First-principles data

[r2SCAN+rVV10] Mo2SiSe2S4 in P21/c: volume = 22.6 Å³ per atom
[r2SCAN] InY3O in Pm-3m, #221: bulk modulus = 87 GPa
[r2SCANh+SOC] AlGa2In2As5 in I-4m2, #119, -0.8% biaxial strain in the (001) plane: calculated smallest direct gap = 1.182 eV, energy relative to the unstrained cell = 1.071 meV/atom, mean in-plane stress, positive in tension = -0.874 GPa
[r2SCAN] IrRh3La2Si4 in P-4m2, #115: nearest neighbours (Ir–Si) = 2.44 Å, nearest neighbours (Rh–Si) = 2.44 Å, nearest neighbours (La–Rh) = 3.19 Å
[r2SCAN] GaNiSi (1 0 0) in F-43m, #216, no spin: work function = 4.41 eV
[r2SCAN+U+rVV10] CuCeK2Cl8 in P-1, #2: quadrupole coupling size (Cu) = 65.6 MHz, highest NQR line (Cu) = 32.8 MHz
[r2SCAN+rVV10] TcKRbBr6 in P-31c, #163: calculated band gap = 1.99 eV
[r2SCAN] CaZrP2 in R-3m: formation energy = -1.48 eV per atom
[HSE06] TaO (tantalum(II) oxide) in R-3m, #166: volume = 10.9 Å³ per atom [observed: TaO (Fm-3m): volume = 10.81 Å³/atom (diffraction)]
[r2SCAN+rVV10] C29H33BNO2P in P1, #1: bulk modulus = 11 GPa
[r2SCAN+rVV10] SnGeSe2S in P21, #4: formation energy = -0.41 eV per atom
[r2SCAN+rVV10 with HSE06 band edges] Mg4Te3S in Pmn21, #31, Te_S, in the growth that favours it most: formation energy with Fermi level in mid gap = -0.05 eV
[r2SCAN+rVV10 with HSE06 band edges] Sr3As4 in Fdd2, #43, Vac_Sr, site 8a at 0 0 0, in the growth that favours it most: formation energy with Fermi level at valence band top (charge -2) = 3.13 eV
[r2SCAN+rVV10] Cs2RbAcBr6 in P21/c: band centre from the valence band top (filled shells, Ac 5f) = -0.38 eV, electrons per atom (filled shells, Br 4p) = 5.6, band centre from the valence band top (filled shells, Br 4p) = -0.56 eV
[linear response in r2SCAN] TiGeSi in Cmcm, #63: electron-phonon coupling λ in r2SCAN, with any correction for spin-orbit coupling = 0.18
[r2SCAN] In4PtPdNa2 in Amm2, #38: field gradient Vzz (Pd) = 4.01 ×10²¹ V/m², field gradient's asymmetry (Pd) = 0.83, quadrupole coupling size (Pd) = 64.0 MHz, highest NQR line (Pd) = 17.4 MHz
[r2SCAN] ScMoGe in P4/nmm: reflectance (450 nm) = 57 %, reflectance (550 nm) = 50 %, reflectance (633 nm) = 59 %, reflectance (650 nm) = 60 %
[r2SCAN+rVV10] AgRbCsCl3 in P21/m, #11: electrons per atom (filled shells, Cl 3p) = 5.7, band centre from the valence band top (filled shells, Cl 3p) = -1.26 eV
[r2SCAN] NiAs-type SnPt, at 300 K (remark: metallic, and in good metals electrons carry most of the heat; the lattice part leaves out scattering by electrons, so may be too high): electronic thermal conductivity by Wiedemann Franz at 300 K = 96 W/(m K), lattice thermal conductivity = 4.2 W/(m K), isotopically pure lattice thermal conductivity = 4.2 W/(m K), lattice thermal conductivity in 100 nm grains = 2.7 W/(m K), lattice thermal diffusivity = 2.1 mm²/s, isochoric heat capacity = 1.98 MJ/(m³ K), heat capacity weighted anharmonic linewidth percent of frequency = 2.4
[r2SCAN] NaCd2ZnF8 in Cmmm: field gradient Vzz (Zn) = -7.82 ×10²¹ V/m², field gradient's asymmetry (Zn) = 0.21, quadrupole coupling size (Zn) = 23.1 MHz, highest NQR line (Zn) = 6.85 MHz
[r2SCAN] PtCoV2 in P4/mmm, #123: plasma frequency = 5.48 eV, rms Fermi velocity = 4.29 ×10⁵ m/s, resistivity times mean free path = 7.63 ×10⁻¹⁶ Ω m², lowest plasma frequency = 4.58 eV, highest plasma frequency = 5.87 eV, resistivity times mean free path along best axis = 6.17 ×10⁻¹⁶ Ω m²
[r2SCAN with HSE06 band edges] Ga5Bi3O12 in Ia-3d, #230, O_i, in the growth that favours it most (remark: further charges may be stable): formation energy with Fermi level at valence band top (charge 0) = 3.02 eV, formation energy with Fermi level at valence band top (charge -2) = 5.97 eV
[HSE06] Al2InScN4 in R-3m, #166: calculated band gap = 2.70 eV
[r2SCAN+SOC] Ga2Rh2CoMnTi2 in P-4m2, #115: magnetic anisotropy constant = -0.38 MJ/m³, magnetic anisotropy energy = -0.13 meV per magnetic atom, spin magnetisation = 0.18 T
[PBEsol] BePbSb2 in I-42d, +2% biaxial strain in the (100) plane, other dimensions held: lowest optical phonon at the zone centre (negative if imaginary) = 42.86 cm⁻¹
[r2SCAN] NbTa2 in I4/mmm, #139: permittivity at 633 nm (ε1) = -3.3, permittivity at 633 nm (ε2) = 8.6
[HISS] IrBaAsO6 in P312, #149: mean electron effective mass = 2.51 electron masses
[HSE06] VY2O5 in C2/c, #15 (remark: the magnetic order is undecided): largest atomic moment = 0.71 μB, magnetisation = 0.10 T, lead of parallel spins over the best other order = 0.0 meV per magnetic atom
[r2SCAN] Sn2Pt2NbY in Pmn21, #31: electron mass (along c) = 0.54 m_e, electron mass (along a) = 0.71 m_e, electron mass (along b) = 2.0 m_e
[r2SCAN] SnInY4O in Cmcm, #63: net magnetic moment = 0.11 μB per atom
[r2SCAN with HSE06 band edges] CdCu2GeSeS3 in Cm, #8, N_S, site 2a at 0.89 0 0.75, in the growth that favours it most: formation energy with Fermi level at valence band top (charge 0) = 3.21 eV, formation energy with Fermi level at valence band top (charge -1) = 3.34 eV
[r2SCAN] Mn3Sm2Sb4S12 in P-1, #2: elastic constant (C45) = -4.5 GPa, elastic constant (C46) = -2.5 GPa, elastic constant (C56) = 0.7 GPa